DFT results

intermetallic TiNb5 (Cmmm) | r2SCAN meta-GGA | average volume per atom 17.9 Å³ per atom
intermetallic VOs7 (P-6m2) | r2SCAN meta-GGA | average volume per atom 14.0 Å³ per atom
strontium platinum hafnium oxide (Sr2PtHfO6) (Fm-3m) | r2SCAN meta-GGA | average volume per atom 13.1 Å³ per atom
AmSe2I2 (P-1) | r²SCAN+rVV10 | average volume per atom 35.0 Å³ per atom
rubidium iodate (RbIO3) (Pmn2_1) | MACE-MPA-0 (machine-learned potential) | average volume per atom 20.0 Å³ per atom [observed: RbIO3 (Pm-3m): volume 18.47 Å³/atom (diffraction)]
sodium thallium manganese chloride (NaTl2MnCl5) (Cmc2_1) | r²SCAN+U+rVV10 | average volume per atom 26.4 Å³ per atom
ZnIn2SSe3 (P1) | HSE06 hybrid DFT | average volume per atom 27.0 Å³ per atom
tantalum nickel antimonide (TaNi9Sb2) (P4/mmm) | r2SCAN meta-GGA | average volume per atom 12.4 Å³ per atom
monoclinic strontium metaniobate | HSE06 hybrid DFT | average volume per atom 13.2 Å³ per atom [observed: volume 13.18 Å³/atom (diffraction)]
yttrium bismuth selenide (Y3Bi2Se) (P-3m1) | r²SCAN+rVV10 | average volume per atom 28.6 Å³ per atom
lanthanum scandium selenide (LaScSe2) (R3m) | r²SCAN+SOC | average volume per atom 24.4 Å³ per atom
TiVSi (P4/nmm), +2% uniaxial strain along [100] | HSEsol | average volume per atom 13.8 Å³ per atom
cesium dysprosium zinc telluride (CsDyZnTe3) (Cmcm) | GGA-PBEsol | average volume per atom 34.9 Å³ per atom [observed: volume 35.46 Å³/atom (153 K, diffraction)]
AsTe2 (C2/m) | rVV10 | average volume per atom 31.0 Å³ per atom
strontium bismuth oxide (Sr3Bi2O) (Cmcm) | r²SCAN+rVV10 | average volume per atom 30.6 Å³ per atom
intermetallic La2CrGa6 (Fm-3m) | r2SCAN meta-GGA (remark: not the ground state) | average volume per atom 20.7 Å³ per atom